Simulation summary

orthorhombic KNaTe (Pnma) | DFT (r2SCAN) | average volume per atom 34.0 Å3/atom; vs lab value: volume = 33.78 Å³/atom (diffraction)
cubic PdGaAl (F-43m) | DFT (r2SCAN) | unscreened Drude plasma energy 8.71 eV | energy of the lowest-lying plasmon 16.05 eV | negative of the ratio of the real to the imaginary part of the permittivity at 633 nm 4.4 | solar absorptance α_s (opaque) 19 % | daylight transmittance of a 10 nm film 57 % | mean imaginary part of the interband dielectric function from 800 to 2500 nm 14
RbBiH2F8 (P-1) | r²SCAN+rVV10 | mean Bader basin volume V_Bader of Rb 26.0 Å³ | mean Bader basin volume V_Bader of Bi 11.5 Å³ | mean Bader basin volume V_Bader of H 1.1 Å³ | mean Bader basin volume V_Bader of F 16.0 Å³
monoclinic RbHgF2 (Pm) | DFT (r2SCAN) | energy above the convex hull 56 meV/atom | atomization energy per atom 2.80 eV per atom | ρ 5.81 g/cm^3 | formation enthalpy with spin-orbit coupling -2.054 eV per atom
monoclinic C10N2SeF6 (P21) | DD-r²SCANH with spin-orbit coupling | excess of the smallest direct bandgap over the fundamental bandgap at the DD-r2SCANH level 0.32 eV
Mn6AlGe (Pm-3) | DFT (r2SCAN) | mean atoms-in-molecules (AIM) charge on Mn 0.09 e | mean atoms-in-molecules (AIM) charge on Al 0.45 e | mean atoms-in-molecules (AIM) charge on Ge -0.98 e
Sc8AsP5S2 (Immm) | DFT (PBEsol) | heat of formation -1.70 eV per atom
Zn3Sb2 (C2/m) | r²SCAN+SOC (remark: The undoped crystal's own electrons and holes change the coefficient by 10 μV/K or more up to 10²⁰ per cm³ at 300 K, up to 10²⁰ at 600 K and up to 10²⁰ at 900 K, and the second set's often at heavier doping and lower temperature too. Those values, of which some even have their sign reversed, hang on the overlap, and on giving electrons and holes the same relaxation time. r2SCAN can close a real gap. HSE06 gives these bands no gap) | equilibrium electron-hole pair density of the undoped crystal at 300 K 1.9e+19 cm⁻³ | equilibrium electron-hole pair density of the undoped crystal at 600 K 3.1e+19 cm⁻³ | equilibrium electron-hole pair density of the undoped crystal at 900 K 4.9e+19 cm⁻³
trigonal GdInO2 (P3m1) | DFT (r2SCAN) | heat of formation -2.66 eV per atom
In5Ga3Te8 (Pm), +1.5% biaxial strain in the (001) plane | DFT (PBEsol) | average volume per atom 28.4 Å3/atom
BaCa2In6O12 (P-6) | DFT (r2SCAN) | pressure coefficient of the highest-frequency mode 6.0 cm-1/GPa | mode gamma of the highest-energy phonon 1.48 | smallest Gruneisen parameter of phonon modes at 50 cm-1 and above 0.3 | incompressibility 149 GPa
orthorhombic Ni3Pt (Cmmm) | r²SCAN+SOC | magnetocrystalline anisotropy energy per unit volume 2.88 MJ/m³ | magnetocrystalline energy 0.29 meV per magnetic atom | anisotropy field B_a 11 T | magnetic hardness parameter κ 2.79 | BH_max limit 93 kJ/m³ | spin magnetisation 0.68 T; vs lab value: Ni0.75Pt0.25 (alloy): saturation moment per atom = 0.44 μB